## SrMg2Ag2Sn2 (R-3m)
MVS results
density of states within about 0.4 eV of the Fermi level: 0.222 states/eV per atom

## La3Fe2Al3 (C2/m)
DFT-r2SCAN results
states at the Fermi level: 0.57 per eV per atom

## Ge1 Mn1 V1 (Pnma)
DFT-r2SCAN results
states at the Fermi level per eV per atom of its element (V 3d): 0.54
states at the Fermi level per eV per atom of its element (Mn 3d): 0.30
states at the Fermi level per eV per atom of its element (Ge 4s): 0.006
states at the Fermi level per eV per atom of its element (Ge 4p): 0.063

## Ca2In5Bi5 (C2/m)
r2SCAN+rVV10 results
colour CIELAB (L*): 85
colour CIELAB (a*): -1
colour CIELAB (b*): 0.00
colour CIELAB (C*): 1

## Mg1 S3 Zn2 (Cmc2<sub>1</sub>)
Boltzmann equation in the hybrid HSE06 results
share of the lattice thermal conductivity that is tunnelling between modes at 300 K by the Boltzmann equation in HSE06: 0.93 %
ratio of the best direction's lattice thermal conductivity to the worst's at 300 K by the Boltzmann equation in HSE06: 1.15
lattice thermal conductivity in HSE06 at 300 K in the worst direction: 14.5 W/(m K)
mean width of the phonons, as a share of their frequency, at 300 K by the Boltzmann equation in HSE06: 1.28 %
mean lattice thermal conductivity at 300 K by the Boltzmann equation in HSE06: 15.52 W/(m K)

## Br8 Fe2 Rh1 (Cm)
r2SCAN+U+rVV10 results
electron mass (at 2° from the normal to the ab plane): 16 m_e
electron mass (along b): 27 m_e

## BiCo(PO4)2 (P-3m1)
r2SCAN+U results
Curie Weiss temperature: -32 K

## Mg2AlCr3S8 (R-3m), at 300 K
DFT-r2SCAN results
frequency below which heat is carried in 100 nm grains (50%): 96 cm-1
frequency below which heat is carried in 100 nm grains (90%): 248 cm-1

## Ac2 S2 Se1 (P-3m1)
r2SCAN+rVV10 results
band centre from the valence band top (filled shells, S 3p): -1.61 eV

## In2(BF4)F (Cm)
r2SCAN+rVV10 results
quadrupole coupling size (B): 0.391 MHz
highest NQR line (B): 0.204 MHz

## Cr1 Ga1 (P4/nmm)
RPA@r2SCAN results
formation energy: -0.02 eV/atom

## Al1 In7 P8 (F-43m), P-on-Al antisite (PAl)
r2SCAN+rVV10 with HSE06 band edges results
transition level above valence band (+2/+1): 0.72 eV
transition level below conduction band (+2/+1): 0.97 eV
transition level above valence band (+1/0): 0.95 eV
transition level below conduction band (+1/0): 0.74 eV
transition level above valence band (0/-1): 1.61 eV
transition level below conduction band (0/-1): 0.08 eV

## Bi1 In1 Mg2 O6 (R3)
DFT-r2SCAN results
energy above hull: 0.0 meV/atom
cohesive energy: 4.51 eV/atom
density: 6.61 g/cm³
formation energy with spin-orbit coupling: -1.947 eV/atom

## B2 Cu2 S1 Se3 (C2)
DFT-r2SCAN results
electronic permittivity: 8.61
ionic permittivity: 1.14
refractive index: 2.93
birefringence: 0.077
reflectance below the gap: 0.242
electronic polarisability: 22.1 Å³ per formula unit

## Al5 Ir2(10-10) surface (P6<sub>3</sub>/mmc), half a layer of Al termination above Al
DFT-r2SCAN results
work function: 4.36 eV

## As2 P1 Rb2 (Fmmm)
r2SCAN+rVV10 shifted to the HSE06 gap results
calculated onset above band gap: 0.38 eV
onset of direct absorption at 10 per μm: 1.72 eV
efficiency of an ideal solar cell 0.5 μm thick by direct absorption: 22.7 %

## ZnIn2Te2Se2 (C2)
r2SCAN+rVV10 shifted to the HSE06 gap results
calculated onset above band gap: 0.23 eV
onset of direct absorption at 10 per μm: 2.51 eV
direct absorption at 589 nm: 3.9 per μm
efficiency of an ideal solar cell 0.5 μm thick by direct absorption: 26.0 %

## Na1 Ni1 Pu2 S4 (Cmcm)
DFT-r2SCAN results
plasma frequency: 1.16 eV
rms Fermi velocity: 1.71 ×10⁵ m/s
resistivity times mean free path: 66.2 ×10⁻¹⁶ Ω m²
lowest plasma frequency: 0.67 eV
highest plasma frequency: 1.61 eV
resistivity times mean free path along best axis: 36.9 ×10⁻¹⁶ Ω m²

## As1 Ca1 (P-62m), -0.5% [0001] uniaxial strain
DFT-PBEsol results
volume: 25.5 Å³/atom
experimental value: unstrained As1 Ca1 (P-62m): volume = 26.39 Å³/atom (diffraction)

## C<sub>18</sub>H<sub>16</sub>FNO<sub>2</sub>S<sub>2</sub> (P-1)
r2SCAN + spin-orbit coupling results
valence spin splitting: 0.00 meV
valence spin splitting coefficient α: 0.00 eV Å
conduction spin splitting: 0.00 meV
conduction spin splitting coefficient α: 0.00 eV Å

## Mg2Sc3CrS8 (R-3m)
DFT-r2SCAN results
mean phonon frequency (Mg): 252 cm-1
mean phonon frequency (Sc): 212 cm-1
mean phonon frequency (Cr): 210 cm-1
mean phonon frequency (S): 245 cm-1

## As4 Cd1 In4 Se1 (R3m), In vacancy (VIn), 3a site (0, 0, 0.6), most favorable growth conditions for the defect
r2SCAN+rVV10 with HSE06 band edges results
remark: further charges may be stable
formation energy with Fermi level in mid gap: 2.51 eV

## Cd1 Mg2 Se3 (Cc), 300 K
r2SCAN+rVV10 results
cubic forces at classical thermal displacements percent of harmonic: 23
four phonon percent of heat carrying phonons scattering: 15

## As2 Ca4 Te1 (Fd-3m), 300 K
r2SCAN+rVV10 results
frequency below which heat is carried (50%): 38 cm-1
frequency below which heat is carried (90%): 105 cm-1

## Al2 Pd2 Sc1 (C2/m)
DFT-r2SCAN results
interband ε2 (3 eV): 13
interband ε2 (5 eV): 8.0

## Ti3 V1 Zn2 (Cmmm)
DFT-r2SCAN results
formation energy: -0.17 eV/atom

## alpha-Al<sub>2</sub>O<sub>3</sub>, N atom occupying an O lattice site next to a N atom occupying an O lattice site (NO–NO)
DFT-r2SCAN results
transition level above valence band (+2/+1): 1.32 eV
transition level above valence band (+1/0): 1.52 eV
transition level above valence band (0/-1): 2.59 eV
transition level above valence band (-1/-2): 3.07 eV

## CuNiRu2O6 (P-1)
r2SCAN+U results
magnetic moment: 0.10 μB/atom

## Al13 La16(0001) surface (P-62m), La<sub>3</sub>Al<sub>2</sub> termination above 3 La
DFT-r2SCAN results
work function: 3.05 eV

## Mg2MnMoO6 (P1)
r2SCAN+U results
hole mass (at 6° from c): 0.96 m_e
hole mass (at 16° from a): 2.5 m_e
hole mass (at 16° from the normal to the ac plane): 2.5 m_e

## Cr1 La1 O1 S2 (Pnma), 600 K
DFT-r2SCAN results
lattice thermal conductivity within one 100 nm grain (a): 1.8 W/(m K)
lattice thermal conductivity within one 100 nm grain (b): 4.9 W/(m K)
lattice thermal conductivity within one 100 nm grain (c): 1.4 W/(m K)

## B1 Cu2 Pd3 (Cmmm)
DFT-r2SCAN results
interband ε2 (0.5 eV): 65
interband ε2 (0.75 eV): 37
interband ε2 (1 eV): 20
interband ε2 (1.25 eV): 19
interband ε2 (1.5 eV): 26
interband ε2 (2 eV): 17